Calculations on electron transport in CuCd$_{2}$InS$_{4}$ (#121) with r2SCAN + SOC (remark: The undoped crystal's own electrons and holes change the coefficient by 10 μV/K or more up to 10¹⁸ per cm³ at 900 K, and the second set's often at heavier doping and lower temperature too. Those values hang on the gap, and on giving electrons and holes the same relaxation time. r2SCAN usually makes a gap too narrow. HSE06 gives these bands a gap of 1.47 eV) yield a Seebeck coefficient at 600 K and a carrier concentration of 1e+18 cm⁻³ of -317 uV/K, a Seebeck coefficient at 600 K and a carrier concentration of 1e+19 cm⁻³ of -146 uV/K and a Seebeck coefficient at 600 K and a carrier concentration of 1e+20 cm⁻³ of -50 uV/K.
With PBEsol, we obtain for MgZrCo$_{2}$ (#225) a wavenumber of the lowest-lying optical phonon at the Brillouin zone centre (negative if imaginary) of 193.7 cm⁻¹.
With r2SCAN+rVV10, we obtain for melt-quenched amorphous Si-Y-B-O-N (cation ratio Si:Y:B = 55:40:5, N/(N+O) = 0.43) (remark: a learned potential made the glass) a vibrational specific heat (harmonic, T = 500 K) of 0.686 J/(g K) and a vibrational specific heat (harmonic, T = 600 K) of 0.723 J/(g K).
Calculations on AcCrO$_{4}$ (#141) with r2SCAN + SOC yield an orbital moment μ$_{L}$ of Cr for spins parallel to the c axis of -0.032 Bohr magnetons and a m$_{orb}$(Cr) for M ∥ a of -0.007 Bohr magnetons.
With r2SCAN+rVV10, we obtain for palladium diantimonide (100) deposited on yttrium oxyfluoride (0001) (remark: this method failed a lab check: work of separation) a work of separation W$_{sep}$ of 0.270 J/m².
With r2SCAN, we obtain for Sr$_{2}$TiO$_{4}$ (distrontium titanate) (#14) an E above hull of 34 meV per atom, a cohesive energy of the solid of 6.12 eV per atom and a theoretical density of 4.40 g/cm³. As measured, Sr2TiO4 (I4/mmm) has a density of 4.7 g/cm³.
Calculations on VNi$_{2}$Si$_{3}$ (#115) with HISS yield a wavenumber of the lowest-lying optical phonon at the Brillouin zone centre (negative if imaginary) of 149.2 cm⁻¹.
Calculations on Cs$_{6}$U$_{5}$O$_{12}$(AsO$_{4}$)$_{4}$ (#2) with r2SCAN yield a bulk modulus of 36 GPa.
Calculations on La$_{4}$Ni$_{3}$Ga (#25) with r2SCAN yield a principal component of the electric field gradient at the gallium site of 6.35 ×10²¹ V/m², an EFG asymmetry parameter η at the Ga site of 0.16, an abs(C$_{Q}$) for Ga of 26.3 MHz and a highest nuclear quadrupole resonance frequency of gallium of 13.2 MHz.
Calculations on SeF (P1) with r2SCAN+rVV10 yield a volume per atom of 21.0 Å3/atom.
Calculations on Pu3Pb (Pm-3m) with r2SCAN yield a volume-normalised absorption cross-section of a small spherical particle in water over 400–700 nm of 14 μm²/μm³ and a volume-normalised absorption cross-section of a small spherical particle in water over 700–1350 nm of 3.8 μm²/μm³.
With optB88-vdW, we obtain for the Cd$_{Cu}$ defect in Pt$_{2}$CuAl (#123) (1 in 8) a density of states within about 0.4 eV of the Fermi energy of 0.208 states/eV per atom.
With MEAM (force field), we obtain for 2H-carborundum (#186) (started as wurtzite) a volume per atom of 10.3 Å3/atom. Experimentally, it has a volume of 10.34 Å³/atom (diffraction).
With HSE06, we obtain for beta-zirconium monosilicide (#63) a volume per atom of 17.4 Å3/atom. As measured, it has a volume of 17.49 Å³/atom (diffraction).
Calculations on Sc4MgHf2 (R-3m) with r2SCAN yield a logarithmic derivative of the magnetic moment with respect to volume of 0.32 and a hydrostatic bulk modulus of 65.2 GPa.
Calculations on the Vac$_{F}$ defect in Ba$_{3}$AlF$_{9}$ (#62) (site 4c at 0.36 0.25 0.65) with HSE06 yield a (+/0) level relative to the valence band maximum of 6.76 eV, a (+/0) level's depth below the conduction band minimum of 2.19 eV, a (0/-) level relative to the valence band maximum of 7.97 eV and a (0/-) level's depth below the conduction band minimum of 0.98 eV.
Calculations on ZrCu$_{4}$Al$_{8}$ (#139) with r2SCAN yield an imaginary part of the interband dielectric function at 3 eV of 26 and an imaginary part of the interband dielectric function at 5 eV of 7.3.
Calculations on ScTaB$_{4}$ (#71) with r2SCAN yield a theoretical density of 7.96 g/cm³, an energy relative to competing phases of -23 meV per atom, a cohesive energy of the solid of 7.07 eV per atom and an electronic density of states at the Fermi level N(E$_{F}$) of 0.11 per eV per atom.
Calculations on NaMnF3 (Pnma) with BEEF-vdW yield a bulk modulus of 59 GPa.
With r2SCAN, we obtain for SrCu$_{2}$Ga (#166) a F$_{vib}$ including zero-point energy at 50 K of 24 meV per atom, a F$_{vib}$ including zero-point energy at 100 K of 18 meV per atom, a F$_{vib}$ including zero-point energy at 200 K of -6 meV per atom, a F$_{vib}$ including zero-point energy at 298 K of -41 meV per atom, a F$_{vib}$ including zero-point energy at 600 K of -193 meV per atom and a F$_{vib}$ including zero-point energy at 1000 K of -455 meV per atom.
Calculations on Ir$_{2}$In$_{3}$ (#164) with r2SCAN yield a bulk modulus of 150 GPa.
With r2SCAN+rVV10, we obtain for a rocksalt europium monosulfide(110) slab (#225) (a half layer of EuS termination above EuS) an out-of-plane displacement of outer europium atoms (positive away from the slab centre) of -0.15 angstrom and an out-of-plane displacement of outer sulfur atoms (positive away from the slab centre) of -0.04 angstrom.
With r2SCAN, we obtain for the (001) surface of Ni3Sn (Pmmn) (no spin) a surface formation energy of 1.44 J/m².
With r2SCAN, we obtain for Ti$_{3}$As (#82) (remark: metallic, and in good metals electrons carry most of the heat) a bulk modulus divided by modulus of rigidity of 1.77, a longitudinal sound velocity of 6.66 km s⁻¹, a shear sound velocity of 3.78 km s⁻¹, a Debye velocity of 4.20 km s⁻¹, a Debye characteristic temperature of 493 K and a κ$_{min}$ of 1.2 W/m·K.
Calculations on Sc$_{6}$RhSn$_{2}$ (#189) with r2SCAN yield a total m$_{s}$ (with SOC) of 2.78 μB per formula unit.
With r2SCAN, we obtain for LaCu2In5 (Immm) an average Bader volume per La atom of 26.0 Å^3, an average Bader volume per Cu atom of 17.4 Å^3 and an average Bader volume per In atom of 23.6 Å^3.
Calculations on Lu$_{2}$C$_{3}$N$_{6}$ (#12) with PBEsol yield an electron band mass of 0.76 mₑ.
Calculations on a random substitutional alloy of GaSb$_{0.022}$N$_{0.978}$ (#216) with r2SCAN yield an average Ga–N bond length of 1.96 angstrom and an average Ga–Sb bond length of 2.38 angstrom.
With r2SCAN, we obtain for Ti$_{3}$Fe$_{2}$Ni (#123) a volume per atom of 13.3 Å3/atom.
Calculations on SrSiTeO$_{6}$ (#163) with r2SCAN yield a C$_{11}$ of 293 GPa, a C$_{12}$ of 116 GPa, a C$_{13}$ of 57.5 GPa, a C$_{33}$ of 145 GPa, a C$_{44}$ of 48.2 GPa and a C$_{15}$ of 22.3 GPa.
Calculations on Lu$_{3}$BiO$_{3}$ (#12) with r2SCAN shifted to the HSE06 gap yield a computed E$_{onset}$ − E$_{g}$ of 0.47 eV, an energy at which direct absorption first reaches 10 per micrometre of 1.49 eV, a linear absorption coefficient (direct transitions, 589 nm) of 11 per μm and a limiting efficiency of a 0.5-micrometre-thick solar cell based on the direct absorption spectrum of 10.2 %.
With HSE06, we obtain for KNpGeBr$_{6}$ (#163) a computed band gap of 3.76 eV.